Task: estimate the r2SCAN+U result for U$_{3}$O$_{8}$ [Cmmm].
Answer: mean net atomic charge of U from Bader analysis 2.99 e and mean net atomic charge of O from Bader analysis -1.12 e

Task: estimate the HSE result for AgNO$_{2}$ [C2].
Answer: computed smallest valence-to-conduction band separation at the same k-point 3.32 eV and computed E$_{g}$^SOC 2.73 eV

Q: What does r²SCAN give for a disordered solid solution of Sc(Ni$_{0.75}$Pd$_{0.25}$)$_{2}$Sn [Fm$\bar{3}$m]?
A: The energy of mixing is 16.5 meV atom⁻¹, the alloy interaction parameter is 0.176 eV per shared site, the volumetric mass density is 8.09 g/cc and the V/V$_{Vegard}$ − 1 is 0.5 %.

Experiment gives La2Cu2O5 (Pbam) a volume of 12.52 Å³/atom (296 K, diffraction).
Q: What does r2SCAN+U give for La$_{2}$Cu$_{2}$O$_{5}$ [Cc]?
A: The average volume per atom is 13.3 Å³ per atom.

Task: estimate the r2SCAN+U result for CaLaFeVO$_{6}$ [P1].
Answer: formation energy from the elements -2.88 eV atom⁻¹

Task: estimate the r2SCAN with HSE06 band edges result for a phosphorus dopant on a nitrogen site in alpha-SrCN$_{2}$ (Wyckoff site 4c, atomic coordinates 0.42, 0.25, 0.32) (remark: further charges may be stable).
Answer: no. of unpaired electrons for defect charge +1 1 and no. of unpaired electrons for defect charge 0 0.00

Task: estimate the r²SCAN result for the (010) surface of Sc5Zr4N10 [C2/m] (ending in Sc5Zr4N10 over Sc5Zr4N10).
Answer: surface energy γ 1.31 J m⁻²

Q: What does r²SCAN give for Co$_{3}$InSnS$_{2}$ [R$\bar{3}$m] (for T = 600 K)?
A: The force from third-order IFCs as % of that from second-order IFCs at classical thermal displacements is 24, the percentage of the inverse lifetime of heat-carrying phonons due to four-phonon collisions is 19 and the tunnelling contribution as a percentage of thermal conductivity is 8.